HSE06 gives orthorhombic Ga4InP2As3 (space group Imm2) ((001) in-plane biaxial strain of -4.5%, no out-of-plane cell relaxation) a mean distance to the nearest neighbour of 2.364 Å, a shortest distance from Ga to its first shell of neighbours of 2.318 Å and a longest distance from Ga to its first shell of neighbours of 2.383 Å.
r²SCAN gives CaZn2Al5 (space group Immm) a quadrupole coupling size (Zn) of 4.21 MHz and a highest NQR line (Zn) of 1.16 MHz.
r²SCAN predicts that hexagonal GaAgLi (space group P-6m2) (spin-orbit: if heavy) has a resistivity at 300 K of a square wire 8 nm wide in r2SCAN, with any correction for spin-orbit coupling of 27.8 μΩ cm.
vdW-DF2 predicts that tetragonal SnHgAg2S4 (space group I-42m) (ε = +1% along [001], all other strain components zero) has an energy relative to the unstrained cell of 0.376 meV/atom and a uniaxial stress, positive in tension of 0.503 GPa.
HSE06 gives tetragonal BeCN2 (space group I-42d) a calculated band gap of 5.8 eV.
r²SCAN gives tetragonal Ga3ZnPd4Y2 (space group P-4m2) a mean Bader basin volume (Y) of 16.0 Å³, a mean Bader basin volume (Pd) of 21.6 Å³, a mean Bader basin volume (Zn) of 14.8 Å³ and a mean Bader basin volume (Ga) of 16.1 Å³.
r²SCAN gives rock-salt NaF (space group Fm-3m) (-3% biaxial strain in the (111) plane) a lattice constant a of 4.526 Å, a density of 3.014 g/cm³, a mean distance to the nearest neighbour of 2.263 Å, a shortest distance from F to its first shell of neighbours of 2.263 Å, a longest distance from F to its first shell of neighbours of 2.263 Å and a strain normal to the (111) plane of 2.220 %. As measured, unstrained NaF (Fm-3m) has a = 4.62 Å (298 K, x-ray diffraction). As measured, unstrained NaF (villiaumite, Fm-3m) has a density of 2.8021 g/cm³ (X-ray).
PBEsol gives the (001) surface of HfPt2Cu (space group Pmmn) (9.6 Å film) a surface energy of 1.7 J/m2.
r²SCAN gives monoclinic Rh2NiSe4 (space group C2/m) a field gradient Vzz (Ni) of -2.59 ×10²¹ V/m², a field gradient's asymmetry (Ni) of 0.41, a quadrupole coupling size (Ni) of 10.1 MHz, a highest NQR line (Ni) of 5.21 MHz, a field gradient Vzz (Rh) of 1.92 ×10²¹ V/m² and a field gradient's asymmetry (Rh) of 0.97.
r²SCAN predicts that stishovite (silicon(IV) oxide) has a gap slope with pressure of 52.5 meV/GPa, a calculated gap slope with log volume of -15.9 eV, a calculated least direct gap slope with log volume of -15.9 eV and a hydrostatic bulk modulus of 303 GPa. In experiments on SiO2 (P42/mnm), the bulk modulus is 288 GPa (stishovite, isothermal, based on K' = 6).
evGW0 from r2SCAN gives w-BN (space group P63mc) a least direct gap by evGW0 of 11.01 eV. Measurements on BN (hexagonal (h-BN), P63/mmc) find a smallest direct gap of 6.45 eV (film, doped, 300 K, photocurrent excitation spectroscopy).
r²SCAN gives tetragonal CaAgSbO4 (space group I-4) a lowest optical phonon at the zone centre (negative if imaginary) of 43.91 cm⁻¹.
r²SCAN predicts that tetragonal ordered CdTe0.5Se0.5 (space group I-42d) has a Frohlich coupling (hole) of 0.77 and a Frohlich coupling (electron) of 0.33.
r2SCAN+rVV10 predicts that Pt(111) [Fm-3m] on a NaTlO2(10-14) [R-3m] substrate has a shortest distance across of 2.09 Å and an interface dipole of 1.90 eV.
r²SCAN predicts that orthorhombic ordered Zr0.5Ti0.5Zn2 (space group Pmmm) has a quadrupole coupling size (Ti) of 34.9 MHz and a highest NQR line (Ti) of 7.48 MHz.
r²SCAN gives orthorhombic Zr3Ca5F22 (space group P21212) an elastic constant (C11) of 169 GPa, an elastic constant (C12) of 63.8 GPa, an elastic constant (C13) of 73.1 GPa, an elastic constant (C22) of 147 GPa, an elastic constant (C23) of 66.0 GPa and an elastic constant (C33) of 114 GPa.
r²SCAN gives cubic NpCdRb2O6 (space group Fm-3m) a field gradient Vzz (Rb) of 0.00 ×10²¹ V/m², a field gradient Vzz (Cd) of 0.00 ×10²¹ V/m², a field gradient Vzz (Np) of 0.00 ×10²¹ V/m², a field gradient Vzz (O) of 7.03 ×10²¹ V/m², a field gradient's asymmetry (O) of 0.00 and a quadrupole coupling size (O) of 4.35 MHz.
r²SCAN gives tetragonal In6Sr (space group P4/nbm) a field gradient Vzz (Sr) of -1.00 ×10²¹ V/m², a field gradient's asymmetry (Sr) of 0.00, a quadrupole coupling size (Sr) of 7.41 MHz and a highest NQR line (Sr) of 1.24 MHz.
MACE-MPA-0 (machine-learned potential) gives monoclinic Lu2Hf2O7 (lutetium hafnate) (space group C2/m) (fixed La2Hf2O7 cell) a lowest optical phonon at the zone centre (negative if imaginary) of 37.76 cm⁻¹.
HSE06 gives monoclinic Bi2In4Sr (space group C2/m) a volume of 30 Å³/atom.
HSE06 gives Fr5CuO2Te (space group P4/mmm) (-3% biaxial strain in the (110) plane, other dimensions held) a lowest optical phonon at the zone centre (negative if imaginary) of 26.28 cm⁻¹.
PBEsol predicts that YScAs (space group P4/nmm) has an elastic constant C33 of 185.3 GPa, an elastic constant C44 of 55.64 GPa, a Drude plasma energy (mean over directions) of 2.974 eV, a Drude plasma energy (in the basal plane) of 3.533 eV, a Drude plasma energy (along c) of 1.252 eV and a resistivity times mean free path, ρλ (mean over directions) of 17.79 10⁻¹⁶ Ω m².
r2SCAN with spin–orbit coupling predicts that C11H10O4 (space group P-1) has a valence spin splitting of 0.00 meV, a valence spin splitting coefficient α of 0.00 eV Å, a conduction spin splitting of 0.00 meV and a conduction spin splitting coefficient α of 0.00 eV Å.
BLYP predicts that hexagonal AgBaSi (space group P63/mmc) has a volume of 30 Å³/atom.